DFT results

orthorhombic AgInTeSe [I2₁2₁2₁, #24], V_Te by r²SCAN+rVV10 with HSE06 band edges -> (0/+2) charge transition level above the VBM 0.17 eV, (0/+2) charge transition level below the CBM 0.78 eV
hexagonal MoN₂ [P6̄m2, #187], absolute temperature 300 K by DFT (r2SCAN) -> κL along a 140 W/mK, lattice thermal conductivity κl in the b direction 140 W/mK, lattice part of the thermal conductivity along c 180 W/mK
HfZrO4 [Pc], W on Hf's site next to a vacancy of O, an ordered alloy by DFT (r2SCAN) (remark: some electrons of W_Hf–v_O(-3) may be the host's own) -> (−3/−2) charge transition level above the VBM 4.08 eV
rhombohedral Sn₃TeS₈ [R3̄m, #166] by r²SCAN and r²SCAN+rVV10 -> ε∞ 8.21, ε_ionic 17.3, refr. index 2.87, optical anisotropy Δn 0.836, below-gap reflectance 0.233, αe 48.0 Å³ per formula unit
orthorhombic FeAsP [Pmn2₁, #31] by DFT (r2SCAN) -> hole effective mass along the c axis 1.3 m_e, effective mass of holes in the b direction 1.3 m_e, a-axis hole effective mass 2.1 m_e
cubic Eu₃CdO [Pm3̄m, #221] by r²SCAN+rVV10 -> main component Vzz of the EFG tensor at Eu -20.2 ×10²¹ V/m², (Vxx − Vyy)/Vzz at the Eu site 0.00, Eu NQCC (absolute value) 441 MHz, highest pure quadrupole resonance frequency of europium 132 MHz, main component Vzz of the EFG tensor at Cd 0.00 ×10²¹ V/m², main component Vzz of the EFG tensor at O 0.00 ×10²¹ V/m²
thortveitite-type Sc₂Si₂O₇, uniaxial strain ε = -0.5% along [001] by HSE06+BSE -> binding energy Eb of the lowest-energy direct exciton 1.147 eV, lowest dipole-allowed exciton energy 5.830 eV, BSE refractive index at 589 nm 1.871 [observed: unstrained Sc2Si2O7 (C2/m): refractive index 1.803 (at 589 nm, greatest principal value)]
Ca3NF3 [Pm-3m] by DFT (r2SCAN) -> largest ωLO among the polar modes 548 1/cm
tetragonal Li₆NBr₂Cl [I4/m, #87] by DFT (r2SCAN) -> main component Vzz of the EFG tensor at N -0.64 ×10²¹ V/m², (Vxx − Vyy)/Vzz at the N site 0.00, N NQCC (absolute value) 0.316 MHz, highest pure quadrupole resonance frequency of nitrogen 0.237 MHz, main component Vzz of the EFG tensor at Br 4.64 ×10²¹ V/m², (Vxx − Vyy)/Vzz at the Br site 0.00
triclinic As₂SO₂ [P1, #1], 67% unlike-species pairs, P1 ordering by PBEsol+D3(BJ) (remark: doubtful: it includes the strain energy of another functional's geometry) -> E − E(C2 ordering) -12.63 meV/atom
rhombohedral SbI₃ by r²SCAN+rVV10 -> modulus of rigidity (G) 7.7 GPa, modulus of elasticity in tension 19.4 GPa, negative ratio of transverse to axial strain 0.25, density ρ 5.07 g/cm3, bulk modulus (K) 12.9 GPa, universal anisotropy 0.71 [observed: density 4.92 g/cm³ (290 K)]
MoO₂ (100) (P2₁/c) on a BiNbO₄ (010) (Pnna) substrate by r²SCAN+rVV10 with HSE06 band edges (remark: this method failed a lab check: a barrier's change between two metals on one substrate) -> electron Schottky barrier 1.18 eV, hole Schottky barrier 2.96 eV
PbSiO4 [Cmmm] by hybrid DFT (HSE06) -> calculated energy gap 1.73 eV
molybdenite (MoS₂) [P6₃/mmc, #194], Auᵢ, at the allowed chemical potentials that minimize its formation energy by r²SCAN+rVV10 with HSE06 band edges (remark: further charges may be stable) -> formation energy for EF in the middle of the band gap 2.60 eV
orthorhombic Sr₂CrN₃ [Cmcm, #63] by hybrid DFT (HSE06) -> maximum absolute site-projected moment within Cr spheres 0.42 μB
monoclinic LaSe₂(001) slab [P2₁/c, #14], 4.2 Å thick film by hybrid DFT (HSE06) -> surface formation energy 0.41 J m-2
orthorhombic BaSrOTe [Cmcm, #63] by r²SCAN+rVV10 -> occupation n_5p per Te atom 5.3, band center ε_5p − E_VBM of occupied Te states -1.31 eV
orthorhombic LiCuVO₄ by PBE+U -> calculated minimum vertical gap between the valence and conduction bands 0.82 eV [observed: optical gap 2.15 eV (single crystal, along b, ellipsometry on cooling)]
HfSiS (001) (P4/nmm)/BeS (100) (F4̄3m) junction by r²SCAN+rVV10 (remark: this method failed a lab check: work of separation) -> work of separation 0.78 J m-2
trigonal Cu₃Zn₂Ga [P3m1, #156] by DFT (r2SCAN) -> net magnetic moment μ 0.00 μ_B/atom
InB2 [P6/mmm] by DFT (LDA) -> cell volume per atom 11.2 Å³ per atom
glassy La₀.₄O₀.₆, Nb_La, site-to-site average by hybrid DFT (HSE06) (remark: this method missed its lab check; a learned potential made the glass; only 2 of 6 sites gave a value) -> vertical CTL (+2 → +1) vs. VBM 4.81 eV, vertical defect level below Ec, charge state +2 to +1 0.06 eV, vertical CTL (+1 → 0) vs. VBM 4.46 eV, vertical defect level below Ec, charge state +1 to 0 0.29 eV
tetragonal Ta₂VRh [P4/mmm, #123] by DFT (r2SCAN) -> magnetic moment on the tantalum atom -0.03 μB, magnetic moment on the vanadium atom 0.34 μB
1L-GaTe/1L-HgI₂ by r²SCAN+rVV10 -> interlayer binding energy 9.35 meV Å⁻², van der Waals gap 3.811 Å, interface dipole barrier -0.078 eV